vanadium technetium oxide VTcO$_{4}$ in I4$_{1}$md, no. 109 by r2SCAN+U → crystal density 5.62 g cm⁻³, ΔE vs. competing phases -10 meV per atom, DOS(E$_{F}$) 0.05 per eV per atom
scandium iridium carbide ScIr$_{3}$C in Pm-3m, no. 221 by r²SCAN → formation energy per atom -0.27 eV/atom
yttrium thallium carbide Y$_{2}$TlC in P6$_{3}$/mmc, no. 194 by r2SCAN+rVV10 → crystal density 7.21 g cm⁻³, ΔE vs. competing phases 41 meV per atom, cohesive energy E$_{c}$ 5.22 eV/atom, DOS(E$_{F}$) 0.62 per eV per atom
strontium aluminum hafnium oxide SrAl$_{2}$HfO$_{6}$ in P4/mmm, no. 123 by r2SCAN+rVV10 → harmonic average of the effective mass of holes over crystal directions 1.736 m_e, G$_{H}$ 151.2 GPa, Hill Young's modulus E$_{H}$ 369.1 GPa, c$_{11}$ 394.9 GPa, c$_{12}$ 152.7 GPa
Mg3BeSe4 in I-42m, compare: mixture by GGA-PBE → PBE-optimized volume 24.22 Å^3/atom, formation energy (DFT-PBE) -1.109 eV/atom
SrMg(CO3)2 in R-3 by HSE06 → computed E$_{g}$ 7.06 eV
kotulskite (palladium monotelluride), at 2 GPa by GGA-PBEsol → unit-cell edge length a 4.136 Å, c-axis lattice parameter 5.580 Å, crystal density 9.402 g cm⁻³, average nearest-neighbor distance 2.766 Å, distance from tellurium to the closest atom in its first coordination shell 2.766 Å, distance from Te to its farthest first-shell neighbor 2.766 Å; vs experimental value: PdTe (kotulskite, nickeline type, P63/mmc) at ambient pressure: density = 9.18 g/cm³; PdTe (P63/mmc) at ambient pressure: a = 4.152, c = 5.672 Å (diffraction)
RbLuTiO4 in P21/m by GGA-PBE → crystal density 6.09 g cm⁻³, ΔE vs. competing phases 83 meV per atom, cohesive energy E$_{c}$ 6.14 eV/atom
MgIrH in P4/mmm by r²SCAN → volume 11.0 Å^3/atom
PbFeU6O16 in Imm2 by r2SCAN+U+rVV10 → crystal density 10.32 g cm⁻³, ΔE vs. competing phases 7 meV per atom, DOS(E$_{F}$) 0.26 per eV per atom
sodium yttrium manganese oxide NaYMn$_{2}$O$_{6}$ in Pmc2$_{1}$, no. 26 by r²SCAN → site magnetic moment (max.) 2.33 Bohr magnetons, saturation magnetization 0.00 T, energetic preference for ferromagnetism over the lowest-lying alternative ordering -46 meV per magnetic atom
sodium lithium manganese nitride NaLiMn$_{2}$N$_{2}$ in P4mm, no. 99 by r2SCAN+rVV10 → volume 11.6 Å^3/atom